Calculated properties

With PBEsol+DMFT, we obtain for a thin (110)-oriented layer of Al₂Co₃Mg (about 8 Å thick, with Ga for the outermost Al) an electronic specific heat coefficient of 40.164 mJ/(mol K²).
With DFT (r2SCAN), we obtain for doubly substituted Cu₆Sn₅ (Cu → Co at 5 of 12 Cu sites, Sn → Sb at 5 of 10 Sn sites) a relative formation volume ΔV_f/V_elements of -12.9 %, an enthalpy of formation of -0.0257 eV/atom and an energy above the convex hull of competing phases of 0.044 eV/atom.
With PBEsol+DMFT, we obtain for RuSiTi (P-62m, hexagonal) an electronic specific heat coefficient of 4.986 mJ/(mol K²).
Calculations on Fe₈Ir (I4/mmm, tetragonal) with PBEsol+DMFT yield an electronic specific heat coefficient of 65.277 mJ/(mol K²).
Calculations on thomsenolite (NaCaAlF₆·H₂O) with DFT (r2SCAN) yield a Cv (T = 50 K) of 30 J/(mol K), a Cv (T = 100 K) of 94 J/(mol K), a Cv (T = 200 K) of 179 J/(mol K), a Cv (T = 298 K) of 218 J/(mol K), a Cv (T = 600 K) of 260 J/(mol K) and a Cv (T = 1000 K) of 276 J/(mol K).
With DFT (r2SCAN), we obtain for GaNbRh₂ (P4/mmm, tetragonal) a formation energy relative to the convex hull of 38 meV per atom, a cohesive energy of 5.69 eV per atom, a total DOS at the Fermi energy of 0.48 per eV per atom, a γ_bare of 4.56 mJ/(mol K²) and a crystal density of 10.5 g/cm³.
With r2SCAN+rVV10, we obtain for I₅PtRb₂ (Cmmm, orthorhombic) a formation energy relative to the convex hull of 37 meV per atom, a cohesive energy of 2.82 eV per atom, a total DOS at the Fermi energy of 0.08 per eV per atom, a γ_bare of 1.52 mJ/(mol K²), a crystal density of 4.95 g/cm³ and a formation energy with SOC of -0.921 eV per atom.
In the lab, Si2Ti (Fddd) shows a Sommerfeld coefficient of 3.36 mJ/(mol K²) (from 1.6 to 22 K, from the heat capacity, on a single crystal). With PBEsol+DMFT, we obtain for C54 Si₂Ti (Fddd, orthorhombic) an electronic specific heat coefficient of 2.883 mJ/(mol K²).
With PBEsol+DMFT, we obtain for FeNi₂Te₄ (C2/m, monoclinic) an electronic specific heat coefficient of 19.936 mJ/(mol K²).
In experiments on Al3AuLa (I4mm), the Sommerfeld coefficient is 3.24 mJ/(mol K²) (from the heat capacity, on a polycrystal). Calculations on Al₃AuLa (I4mm, tetragonal) with Eliashberg theory (on r2SCAN's linear response, with PBEsol's spin-orbit correction) yield a r2SCAN electronic specific heat coefficient γ, including any spin-orbit correction of 3.35 mJ/(mol K²), an anisotropic Migdal–Eliashberg critical temperature T_c (r²SCAN, SOC-corrected where applicable) of 0.0 K, an electron-phonon coupling constant of 0.22, an isotropic Eliashberg T_c (r2SCAN, SOC-corrected where applicable) of 0.0 K, an electron–phonon coupling constant times mean square phonon energy (r2SCAN, including any spin–orbit correction) of 111 meV² and an Allen-Dynes logarithmic average frequency ω_ln (r2SCAN, any SOC correction included) of 16.2 meV.
With PBEsol+DMFT, we obtain for L10 PtCo (P4/mmm) (remark: not the ground state) an electronic specific heat coefficient of 34.38 mJ/(mol K²).
Experimentally, AlLiO2 (R-3m) has a heat capacity of 67.83 J/(mol K) (α, 298.15 K). With r2SCAN, harmonic, at constant volume, we obtain for α-AlLiO₂ an isochoric heat capacity at 298 K from r2SCAN harmonic lattice dynamics of 67.2 J/(mol K).
Calculations on Bi₄GaPd₁₅ (P4/mmm, tetragonal) with DFT (r2SCAN) yield a formation energy relative to the convex hull of 20 meV per atom, a cohesive energy of 3.95 eV per atom, a total DOS at the Fermi energy of 0.61 per eV per atom, a γ_bare of 28.6 mJ/(mol K²), a crystal density of 12.42 g/cm³ and a formation energy with SOC of -0.230 eV per atom.
With DFT (r2SCAN), we obtain for Al₃Au₂NiSc₂Zr (Amm2, orthorhombic) a formation energy relative to the convex hull of 8 meV per atom, a cohesive energy of 4.77 eV per atom, a total DOS at the Fermi energy of 0.56 per eV per atom, a γ_bare of 11.97 mJ/(mol K²), a crystal density of 7.50 g/cm³ and a formation energy with SOC of -0.795 eV per atom.
Calculations on the (11-20) surface of TaNb2VN4 (P3m1) (5.8 Å film) with PBEsol+DMFT yield an electronic specific heat coefficient of 18.680 mJ/(mol K²).
Calculations on Cu₂Pt₃Zn₄ (C2/m, monoclinic) with DFT (r2SCAN) yield a formation energy relative to the convex hull of 61 meV per atom, a cohesive energy of 3.81 eV per atom, a total DOS at the Fermi energy of 0.29 per eV per atom, a γ_bare of 6.12 mJ/(mol K²), a crystal density of 13.11 g/cm³ and a formation energy with SOC of -0.381 eV per atom.
Calculations on Ni₇Si (Fm-3m, cubic) (-2.4% uniaxial strain along [111]) with PBEsol+DMFT yield an electronic specific heat coefficient of 62.160 mJ/(mol K²).
Calculations on Fe₃Rh (P4/mmm, tetragonal) with DFT (r2SCAN) yield a formation energy relative to the convex hull of 12 meV per atom, a cohesive energy of 5.01 eV per atom, a total DOS at the Fermi energy of 0.31 per eV per atom, a γ_bare of 2.88 mJ/(mol K²) and a crystal density of 8.90 g/cm³.
With r2SCAN+rVV10, we obtain for Se₄Y₃ (I4/mmm, tetragonal) a formation energy relative to the convex hull of 36 meV per atom, a cohesive energy of 5.55 eV per atom, a total DOS at the Fermi energy of 0.25 per eV per atom, a γ_bare of 4.06 mJ/(mol K²) and a crystal density of 5.24 g/cm³.
With DFT (r2SCAN), we obtain for Ba₄O₆Pd (R-3c, rhombohedral) a Cv (T = 50 K) of 64 J/(mol K), a Cv (T = 100 K) of 129 J/(mol K), a Cv (T = 200 K) of 207 J/(mol K), a Cv (T = 298 K) of 239 J/(mol K), a Cv (T = 600 K) of 264 J/(mol K) and a Cv (T = 1000 K) of 271 J/(mol K).
Calculations on B₂Co₅Mn₂Si (P4/mbm, tetragonal) with DFT (r2SCAN) yield a formation energy relative to the convex hull of 14 meV per atom, a cohesive energy of 5.07 eV per atom, a total DOS at the Fermi energy of 0.41 per eV per atom, a γ_bare of 9.7 mJ/(mol K²) and a crystal density of 7.66 g/cm³.
Calculations on La₂RhZn₂ (C2/m, monoclinic) with DFT (r2SCAN) yield a formation energy relative to the convex hull of 19 meV per atom, a cohesive energy of 3.80 eV per atom, a total DOS at the Fermi energy of 0.72 per eV per atom, a γ_bare of 8.45 mJ/(mol K²) and a crystal density of 6.96 g/cm³.
With DFT (r2SCAN), we obtain for Ti2Nb2Ir (I4/mmm) a formation energy relative to the convex hull of 47 meV per atom, a cohesive energy of 6.30 eV per atom, a total DOS at the Fermi energy of 0.80 per eV per atom, a γ_bare of 9.45 mJ/(mol K²), a crystal density of 9.66 g/cm³ and a formation energy with SOC of -0.428 eV per atom.
With PBEsol+DMFT, we obtain for Ni5AsSe2 (Fmmm) an electronic specific heat coefficient of 18.080 mJ/(mol K²).
With r2SCAN, harmonic, at constant volume, we obtain for GeNi₂Sc (Fm-3m, cubic) an isochoric heat capacity at 298 K from r2SCAN harmonic lattice dynamics of 94.0 J/(mol K).
With PBEsol+DMFT, we obtain for Cu₂IrNi (I4/mmm, tetragonal) (-2.4% biaxial strain in the (100) plane) an electronic specific heat coefficient of 20.924 mJ/(mol K²).
With DFT (r2SCAN), we obtain for CaCuO2 (Cmcm) a Cv (T = 50 K) of 11.2 J/(mol K), a Cv (T = 100 K) of 36.4 J/(mol K), a Cv (T = 200 K) of 67.6 J/(mol K), a Cv (T = 298 K) of 81.6 J/(mol K), a Cv (T = 600 K) of 94.4 J/(mol K) and a Cv (T = 1000 K) of 97.6 J/(mol K).
With r2SCAN+rVV10, we obtain for spinel CdSc₂Se₄ a Cv (T = 50 K) of 58.8 J/(mol K), a Cv (T = 100 K) of 116.9 J/(mol K), a Cv (T = 200 K) of 155.4 J/(mol K), a Cv (T = 298 K) of 165.2 J/(mol K), a Cv (T = 600 K) of 172.2 J/(mol K) and a Cv (T = 1000 K) of 173.6 J/(mol K).
Calculations on NbTi₃ (I4/mmm, tetragonal) with DFT (r2SCAN) yield a frequency of the lowest Γ-point optical mode (negative values denote imaginary frequencies) of 128.0 cm-1, an orientation-averaged linear thermal expansion coefficient α_L(300 K) of 6.160 ppm/K, a mean Gruneisen parameter ⟨γ⟩ (300 K) of 0.928, a C_p at 300 K of 99.72 J/(mol K) and an absolute entropy at 298.15 K of 145.96 J/(mol K).
Calculations on N₂PSeTi₄ (P-6m2, hexagonal) with PBEsol+DMFT yield an electronic specific heat coefficient of 9.440 mJ/(mol K²).
With r2SCAN+rVV10, we obtain for Ca₆RhSb₂ (P-62m, hexagonal) a formation energy relative to the convex hull of 38 meV per atom, a cohesive energy of 3.54 eV per atom, a total DOS at the Fermi energy of 0.30 per eV per atom, a γ_bare of 6.39 mJ/(mol K²), a crystal density of 3.73 g/cm³ and a formation energy with SOC of -0.789 eV per atom.
With r2SCAN+U, we obtain for GeMnNi₂O₆ (R3, rhombohedral) a vibrational entropy at 50 K of 4 J/(mol K), a vibrational entropy at 100 K of 23 J/(mol K), a vibrational entropy at 200 K of 87 J/(mol K), a vibrational entropy at 298 K of 151 J/(mol K), a vibrational entropy at 600 K of 298 J/(mol K) and a vibrational entropy at 1000 K of 418 J/(mol K).